DFT results

TaVO5 (Pnma)
functional: r²SCANh
mean atomic volume: 16.3 Å³ per atom
lab value: volume = 16.19 Å³/atom (diffraction)

PdBi2O4 (P4/ncc, #130)
functional: r²SCAN
formation energy from the elements: -1.10 eV/atom

PbOHBr (Pnma, #62), conduction electrons
functional: HSE06 + spin-orbit coupling
Seebeck coefficient at 600 K and a carrier concentration of 1e+18 cm⁻³: -669 uV/K
Seebeck coefficient at 600 K and a carrier concentration of 1e+19 cm⁻³: -471 uV/K
Seebeck coefficient at 600 K and a carrier concentration of 1e+20 cm⁻³: -276 uV/K
Seebeck coefficient at 600 K and a carrier concentration of 1e+21 cm⁻³: -106 uV/K

Mg2RuGa3 (P63/mmc)
functional: r²SCAN
unscreened free-electron (Drude) plasma energy: 4.21 eV
minimum unscreened plasma energy over polarizations: 3.64 eV
energy of the lowest plasmon mode: 15.35 eV
opaque-surface solar absorptance α_sol: 43 %
light transmittance τv of a 10 nm layer: 22 %
energy width ΔE of the hyperbolic window: 0.00 eV

AlInCaSe4 (I-4, #82), -1% biaxial strain in the (100) plane
functional: DFT-LDA
average electron effective mass: 0.27 m₀

In2Cu3Pd4 (C2/m, #12)
functional: r²SCAN
density of states at the Fermi level: 0.32 per eV per atom

Ag5(PO4)Se (P4/nmm), holes
functional: HSE06 + spin-orbit coupling
Seebeck coefficient at 600 K and a carrier concentration of 1e+18 cm⁻³: 663 uV/K
Seebeck coefficient at 600 K and a carrier concentration of 1e+19 cm⁻³: 465 uV/K
Seebeck coefficient at 600 K and a carrier concentration of 1e+20 cm⁻³: 272 uV/K
Seebeck coefficient at 600 K and a carrier concentration of 1e+21 cm⁻³: 112 uV/K

MnHoO3 (Pnma, #62)
functional: HSE
remark: 4f levels left out
theoretical lowest direct bandgap: 2.80 eV
lab value: MnHoO3 (P63cm): optical gap = 1.35 eV (powder, absorption edge)

InTlK2Br4 (P2/m, #10)
functional: r²SCAN+rVV10
electron effective mass along b: 0.38 m₀
effective mass of electrons along the crystallographic a axis: 0.38 m₀
effective electron mass along c*: 0.67 m₀

AlAs0.6875P0.3125/AlAs0.5625P0.4375 on Al0.9375Ga0.0625P(110)
functional: HSE06 + spin-orbit coupling
CBO (AlAs0.5625P0.4375 − AlAs0.6875P0.3125): 0.004 eV
VBO (AlAs0.6875P0.3125 − AlAs0.5625P0.4375): 0.097 eV
theoretical energy gap of AlAs0.6875P0.3125: 1.649 eV
theoretical energy gap of AlAs0.5625P0.4375: 1.751 eV

GaCuMg (Pnma, #62)
functional: r²SCAN
density of states at the Fermi level: 0.29 per eV per atom

PtSmGeBr7 (C2/m, #12)
functional: r²SCAN+rVV10
remark: 4f levels left out
theoretical energy gap: 1.32 eV

PbPtI6 (C2/c), interstitial H
functional: the study of a defect (r²SCAN+rVV10, against HSE06's band edges)
ΔHf of the defect at EF = E_VBM + Eg/2 in its most favorable growth limit: 1.31 eV
formation energy of interstitial H⁺ with the Fermi level at the valence band maximum: 0.53 eV

K5O2Br (Cmcm, #63)
functional: r²SCAN + spin-orbit coupling
magnitude of the valence-band spin splitting: 0.00 meV
coefficient α of the SOC-induced valence-band spin splitting: 0.00 eV Å
conduction-band spin splitting Δc: 0.00 meV
conduction-band spin-splitting constant α: 0.00 eV Å

CuC2S2O6F6 (P-1, #2)
functional: r²SCAN+rVV10
pressure derivative of the band gap: -41.1 meV/GPa
theoretical volume deformation potential of the band gap aV: 0.84 eV
theoretical derivative of the smallest direct gap with respect to ln V: 0.82 eV
logarithmic volume derivative of the magnetic moment: 0.00
bulk modulus of elasticity: 20.5 GPa

alpha-CaH2, at 600 K
functional: r²SCAN
frequency ω at which the normalized cumulative κL of 100 nm grains reaches 50%: 129 cm^-1
frequency ω at which the normalized cumulative κL of 100 nm grains reaches 90%: 226 cm^-1